DFT results

With HSE06, we obtain for ordered CdS0.25Se0.25Te0.5 [R3m] (-0.5% equibiaxial strain in (0001)) a calculated band-gap energy of 0.89 eV. Calculations on K3LuP2 [Ibam] with HSE06 yield a calculated band-gap energy of 1.78 eV. With HISS, we obtain for the (110) facet of Ta<sub>3</sub>Nb<sub>4</sub>Rh [P4/mmm, No. 123] (4.6 Å thick layer) a calculated band-gap energy of 0.00 eV. With HSE06+D3, we obtain for Ti<sub>2</sub>Sn<sub>2</sub>S<sub>7</sub>Se [P3m1, No. 156] (constrained to the Hf<sub>2</sub>Sn<sub>2</sub>S<sub>7</sub>Se lattice) a calculated band-gap energy of 1.06 eV. With HSE06, we obtain for NaLuAs2O7 [C2] a calculated band-gap energy of 5.68 eV. With HSE06, we obtain for MnSb2H4F16 [P-1] a calculated band-gap energy of 4.72 eV. With HSE06, we obtain for LaAg<sub>5</sub>Se<sub>4</sub> [C2/m, No. 12] a calculated band-gap energy of 0.58 eV. With HSE06, we obtain for V<sub>3</sub>Zn<sub>6</sub>Al<sub>2</sub>Ga [C2/m, No. 12] (ε<sub>biax</sub> = -2.25% in the (001) plane, all other strains zero) a calculated band-gap energy of 0.00 eV. With HSE06, we obtain for CaAl<sub>2</sub>Se<sub>4</sub> [Cccm, No. 66] a calculated band-gap energy of 3.91 eV. As measured, SnSeS (alloy, P-3m1) has a band gap of 1.59 eV (nanostructure, diffuse reflectance). Calculations on SnSeS [P-3m1] with HSE06 yield a calculated band-gap energy of 1.28 eV. With HSE06, we obtain for La<sub>4</sub>Al<sub>2</sub>O<sub>9</sub> [P2<sub>1</sub>/c, No. 14] a calculated band-gap energy of 5.71 eV. Calculations on Cs<sub>2</sub>TlVF<sub>6</sub> [R-3m, No. 166] with HSE06 yield a calculated band-gap energy of 3.67 eV. Calculations on Cs<sub>3</sub>NaAg<sub>2</sub>P<sub>2</sub> [Pm, No. 6] with HSE06 yield a calculated band-gap energy of 1.50 eV. Calculations on Zn<sub>2</sub>As<sub>2</sub>O<sub>7</sub> [C2/c, No. 15] with HSE06 yield a calculated band-gap energy of 4.18 eV. Calculations on Ru4RhPt [P-6m2] with HSE06 yield a calculated band-gap energy of 0.00 eV. Calculations on CaRh<sub>3</sub>GaGe [P-6m2, No. 187] with N12 yield a calculated band-gap energy of 0.00 eV. With HSE06, we obtain for CsAlP2TeS6 [C2] a calculated band-gap energy of 2.88 eV. With QSGW, we obtain for Mg2AlTaO6 [Fm-3m] a calculated band-gap energy of 4.32 eV. Calculations on defect wurtzite C<sub>2</sub>HN<sub>3</sub> with HSE06 yield a calculated band-gap energy of 6.10 eV. With r²SCAN, we obtain for TbCuAl [P-62m, No. 189] (remark: 4f levels left out) a calculated band-gap energy of 0.00 eV. Calculations on BaAg2RuCl8 [P-1] with r2SCAN+rVV10 yield a calculated band-gap energy of 0.23 eV. Calculations on LiSiBO<sub>4</sub> [I-4, No. 82] with HSE06 yield a calculated band-gap energy of 8.59 eV. With r²SCAN, we obtain for HfNiRhZn [I-4m2, No. 119] a calculated band-gap energy of 0.00 eV. With r2SCAN+U+rVV10, we obtain for Tl<sub>3</sub>Cu<sub>2</sub>MnBr<sub>9</sub> [P-3m1, No. 164] a calculated band-gap energy of 0.00 eV. As measured, unstrained SnS2 (berndtite, P-3m1) has a band gap of 2.1 eV. Calculations on SnS2 [P-6m2] (on the lattice of MoS2) with HSE06+D3(BJ) yield a calculated band-gap energy of 0.00 eV. With HSE06, we obtain for ordered SeI<sub>0.5</sub>Br<sub>0.5</sub> [C2/c, No. 15] a calculated band-gap energy of 1.11 eV. With HSE06, we obtain for SrCa4O5 [R-3m] a calculated band-gap energy of 5.06 eV. Experiment gives CdS (P63mc) at ambient pressure a band gap of 2.42 eV (bulk). Calculations on wurtzite CdS [P6<sub>3</sub>mc, No. 186] (pressurized to 1.5 GPa) with DD-r2SCANH yield a calculated band-gap energy of 2.62 eV. Calculations on Cs<sub>3</sub>AuSn<sub>4</sub> [Pmmn, No. 59] with HSE06 yield a calculated band-gap energy of 1.07 eV. With GGA-PBEsol, we obtain for the (110) surface of MnFe2B [I-4] (11.8 Å film) (remark: doubtful) a calculated band-gap energy of 0.00 eV. When ZnS (F-43m) is measured, the band gap is 3.8 eV (cubic, single crystal). With DD-RSH-CAM with spin-orbit coupling, we obtain for zinc blende ZnS [F-43m, No. 216] a calculated band-gap energy of 4.05 eV. With HSE06 with spin-orbit coupling, we obtain for KGaTe<sub>2</sub> [I-42d, No. 122] a calculated band-gap energy of 2.00 eV.